Simulation summary

We ran r2SCAN on NiSrGe (Pnma, orthorhombic) and found that its a-axis resistivity at 300 K is 150 μΩ-cm, its b-axis resistivity at 300 K is 39 μΩ-cm and its resistivity parallel to c at 300 K is 58 μΩ-cm.
We ran r2SCAN+rVV10 on CH glass (atomic ratio C:H = 70:30, ρ = 2.146 g/cm³) (remark: a learned potential made the glass) and found that its P is 8.2 GPa.
We ran r2SCAN on Ta2RhAu (Pmmm) and found that its average volume of tantalum atoms by Bader partitioning is 14.2 Å^3, its average volume of rhodium atoms by Bader partitioning is 17.4 Å^3 and its average volume of gold atoms by Bader partitioning is 19.5 Å^3.
We ran HSE06 + SOC on n-type conduction in PdRb2CsF5 (P4/mbm, tetragonal) (remark: The electrons are so heavy that they may hop rather than move in bands, which the calculation assumes) and found that its absolute Seebeck coefficient S(T = 900 K) at doping level N = 1e+18 cm⁻³ is -801 μV K⁻¹, its absolute Seebeck coefficient S(T = 900 K) at doping level N = 1e+19 cm⁻³ is -602 μV K⁻¹, its absolute Seebeck coefficient S(T = 900 K) at doping level N = 1e+20 cm⁻³ is -403 μV K⁻¹ and its absolute Seebeck coefficient S(T = 900 K) at doping level N = 1e+21 cm⁻³ is -197 μV K⁻¹.
We ran r2SCAN on InAgPt2 (Cmmm, orthorhombic) and found that its ε″ (interband, 0.5 eV) is 15, its ε″ (interband, 0.75 eV) is 14, its ε″ (interband, 1 eV) is 17, its ε″ (interband, 1.25 eV) is 23, its ε″ (interband, 1.5 eV) is 25 and its ε″ (interband, 2 eV) is 18.
When Ga5In2Mg4 (P2/m, monoclinic) is calculated with r2SCAN, the electric field gradient V_zz at In is 7.88 ×10²¹ V/m², the asymmetry parameter η of the In EFG tensor is 0.22, the size of the In NMR quadrupolar coupling C_Q is 147 MHz and the highest In NQR frequency is 24.4 MHz.
We ran r2SCAN+rVV10 on Bi2MnCa (P4/nmm, tetragonal) and found that its optical reflectivity R at 450 nm is 44 %, its optical reflectivity R at 550 nm is 38 %, its optical reflectivity R at 633 nm is 38 % and its optical reflectivity R at 650 nm is 41 %.
When Cs2ReIBr5 (I4mm) is calculated with HSE06, the computed minimum vertical gap between the valence and conduction bands is 2.74 eV.
We ran HSE06 on GaNiTa (F-43m, cubic) and found that its formation energy per atom is -0.39 eV atom⁻¹.
We ran r2SCAN with HSE06 band edges on a Vac_Zn center in ordered Mg0.25Zn0.75S (I-42m, tetragonal) (site 4d at 0 0.5 0.25, in the growth that favours it most) and found that its energy of formation for net charge -2 with the electron chemical potential at the VBM is 5.11 eV.
We ran r2SCAN on Ga7Ag5Sr (Imm2, orthorhombic) and found that its hyperbolic bandwidth is 0.00 eV and its mean imaginary part of the interband dielectric function from 800 to 2500 nm is 71.
We ran r2SCAN on crystalline HfScN2/ZrO2, with 4.5 O/nm² at the interface (remark: a learned potential made the glass) and found that its electrode work function (WF) after interface cleavage is 5.461 eV.
When RuNb3Ta2 (Cmmm, orthorhombic) is calculated with r2SCAN, the Ta 5d partial density of states at the Fermi level per eV per Ta atom is 0.60, the Nb 4d partial density of states at the Fermi level per eV per Nb atom is 0.54 and the Ru 4d partial density of states at the Fermi level per eV per Ru atom is 0.35.
We ran r2SCAN on Al2Zn13 (R-3m, rhombohedral) and found that its minimum Zn–Zn interatomic distance is 2.47 Å and its nearest-neighbour bond length d(Zn–Al) is 2.61 Å.
When FeGe (cubic B20, P213) is measured, the saturation moment per atom is 0.5 μB. When FeGe (hexagonal, P6/mmm) is measured, the ordered moment is 1.67 μB (for Fe, 4.2 K). We ran r2SCAN on FeGe (Immm, orthorhombic) and found that its highest magnetic moment on any atom is 2.40 μ_B, its saturation magnetisation μ_0M_s is 0.00 T, its abs((N_↑ − N_↓)/(N_↑ + N_↓)) at E_F is 0.00 % and its FM stabilisation energy against the most favourable competing order is -34.9 meV per magnetic atom.
When Y4Te7 (P-42m, tetragonal) is calculated with r2SCAN+rVV10, the minimum Te–Te interatomic distance is 3.05 Å and the nearest-neighbour bond length d(Y–Te) is 3.17 Å.
When Sc3GeC (Cmcm, orthorhombic) is calculated with r2SCAN, the electric field gradient V_zz at Ge is 11.0 ×10²¹ V/m², the asymmetry parameter η of the Ge EFG tensor is 0.23, the size of the Ge NMR quadrupolar coupling C_Q is 52.1 MHz, the highest Ge NQR frequency is 8.64 MHz, the electric field gradient V_zz at C is 0.25 ×10²¹ V/m² and the asymmetry parameter η of the C EFG tensor is 0.38.
We ran r2SCAN on Mn2P (P4/nmm, tetragonal) and found that its σ_abs/V for a small spherical nanoparticle in water at λ = 400–700 nm is 14 μm²/μm³ and its σ_abs/V for a small spherical nanoparticle in water at λ = 700–1350 nm is 3.9 μm²/μm³.
When Pt4Cu7 (P1) is calculated with r2SCAN, the ρλ product along the least favorable axis is 16.9 ×10⁻¹⁶ Ω m².
We ran r2SCAN on CsIO3 (R3m, rhombohedral) (remark: signs depend on the cell's orientation) and found that its r33 (ionic) is -1.92 pm/V, its r51 (ionic) is -0.75 pm/V, its r13 (ionic) is -0.56 pm/V and its r22 (ionic) is 0.57 pm/V.
When C12H32N2O9 (C2, monoclinic) is calculated with r2SCAN+rVV10, the electron DOS effective mass is 3.9 m_e, the N_c at 300 K is 1.9e+20 cm⁻³, the energy distance from the lowest conduction band to the next is 0.14 eV, the hole effective mass m_h* is 16 m_e, the effective hole mass for density of states calculations is 10 m_e and the effective density of states in the valence band at 300 K is 8.4e+20 cm⁻³.
We ran DD-RSH-CAM on Rb2SiSb2 (Ibam, orthorhombic) and found that its computed bandgap energy is 1.42 eV.
We ran r2SCAN on IrNiSrP2 (I-4m2, tetragonal) and found that its density of states at the Fermi level is 0.60 per eV per atom.
We ran r2SCAN+U on UCsF5 (Imma, orthorhombic) and found that its ⟨q_Bader⟩(Cs) is 0.95 e, its ⟨q_Bader⟩(U) is 2.83 e and its ⟨q_Bader⟩(F) is -0.76 e.
When Cs2CuSe2O6 (C2/m, monoclinic) is calculated with r2SCAN, the ΔE_hull is 53 meV per atom, the atomization energy per atom is 3.69 eV atom⁻¹ and the crystallographic density D_x is 4.12 g cm⁻³.
We ran r2SCAN on Sn3PbO8 (P2/m, monoclinic) and found that its crystallographic density D_x is 7.61 g cm⁻³, its energy relative to competing phases is 12 meV per atom and its atomization energy per atom is 4.57 eV atom⁻¹.
When ZnCa2Sb2 (Ibam, orthorhombic) (at 300 K) is calculated with r2SCAN+rVV10, the frequency at 50% cumulative lattice thermal conductivity is 30 1/cm and the frequency at 90% cumulative lattice thermal conductivity is 89 1/cm.
When a (10-2)-oriented surface of SbAs3Se6 (P2_1/m, monoclinic) (Se-terminated, with Sb beneath) is calculated with r2SCAN+rVV10, the γ_surf is 0.20 J/m2.
We ran r2SCAN+rVV10 on C7H13BF3N (P2_1/m, monoclinic) and found that its ⟨q_Bader⟩(C) is 0.13 e, its ⟨q_Bader⟩(H) is 0.04 e, its ⟨q_Bader⟩(B) is 2.46 e, its ⟨q_Bader⟩(N) is -1.25 e and its ⟨q_Bader⟩(F) is -0.86 e.
When CsBSe3 (Cc, monoclinic) is calculated with HSE06, the computed bandgap energy is 2.64 eV.
When Fe6Mn6Zr (Cm, monoclinic) is calculated with r2SCAN, the shear elastic modulus is 77.8 GPa, the Young's modulus is 190 GPa, the Poisson ratio (ν) is 0.22, the crystallographic density D_x is 7.07 g cm⁻³, the bulk modulus of elasticity is 113 GPa and the elastic anisotropy (universal index) is 0.20.
We ran r2SCAN on AgRh2Mg5 (Pbam, orthorhombic) and found that its ρλ product along the least favorable axis is 16.2 ×10⁻¹⁶ Ω m².